Calculated properties

1. AgScIr2O6 in P-1: r2SCAN meta-GGA density 8.94 g/cm³, energy above competing phases 25 meV/atom, cohesive energy 5.36 eV/atom, states at Fermi level 0.31 per eV per atom
2. IrBi2 in P21/c: r2SCAN meta-GGA density 13.48 g/cm³, energy above competing phases -2 meV/atom, cohesive energy 3.95 eV/atom, states at Fermi level 0.08 per eV per atom
3. CoCuLa2O6 in P2_1/c, No. 14: r2SCAN+U density 7.06 g/cm³
4. Zr6CO2 in P-31m: r2SCAN meta-GGA density 6.71 g/cm³, energy above competing phases 71 meV/atom, cohesive energy 6.79 eV/atom, states at Fermi level 0.82 per eV per atom
5. hexagonal sodium phosphide in P6_3/mmc, No. 194: GGA-PBEsol density 1.813 g/cm³, mean distance to the nearest neighbour 2.861 Å, lattice constant a 4.916 Å, lattice constant c 8.750 Å, mean distance from the P site to its 11 nearest neighbours 3.047 Å; vs measured: density = 1.74 g/cm³ (Na3As type, 298 K), a = 4.951, c = 8.787 Å (165 K, diffraction)
6. FeO3V in C2, No. 5: r2SCAN+U density 5.06 g/cm³, energy above competing phases 20 meV/atom
7. CdPPt5 in P4/mmm, No. 123: r2SCAN meta-GGA density 16.90 g/cm³, mean distance to the nearest neighbour 2.531 Å, lattice constant a 3.935 Å, lattice constant c 7.101 Å, mean distance from the Cd site to its 12 nearest neighbours 2.857 Å
8. AlCa2O6Rh in C2/m, No. 12: r2SCAN meta-GGA density 4.75 g/cm³
9. LiPd6Te in Fm-3m, No. 225: r2SCAN meta-GGA density 10.35 g/cm³, energy above competing phases 75 meV/atom, cohesive energy 3.79 eV/atom, states at Fermi level 0.88 per eV per atom
10. 63HfO2-30SiO2-7ZrO2 glass (mol%): r2SCAN+rVV10 (remark: a learned potential made the glass) density 6.960 g/cm³, Young's modulus 121.090 GPa, mean coordination of the cations 5.605, mean bond length 2.008 Å, formation energy -3.464 eV/atom
11. As2BaZn2 in P4/mmm, No. 123: r2SCAN meta-GGA density 6.168 g/cm³, mean distance to the nearest neighbour 2.797 Å, lattice constant a 4.124 Å, lattice constant c 6.616 Å, mean distance from the Zn site to its 4 nearest neighbours 2.662 Å
12. Cl5Cs2Zn in P4/mmm, No. 123: r2SCAN meta-GGA density 3.260 g/cm³, mean distance to the nearest neighbour 2.689 Å, lattice constant a 7.044 Å, lattice constant c 5.220 Å, mean distance from Cl to its nearest neighbour 2.419 Å
13. AlHfMn8Ti6 in Pm-3m, No. 221: r2SCAN meta-GGA density 6.49 g/cm³, cohesive energy 4.12 eV/atom, states at Fermi level 1.46 per eV per atom
14. BiTiZr in I4/mmm, No. 139: r2SCAN meta-GGA density 8.76 g/cm³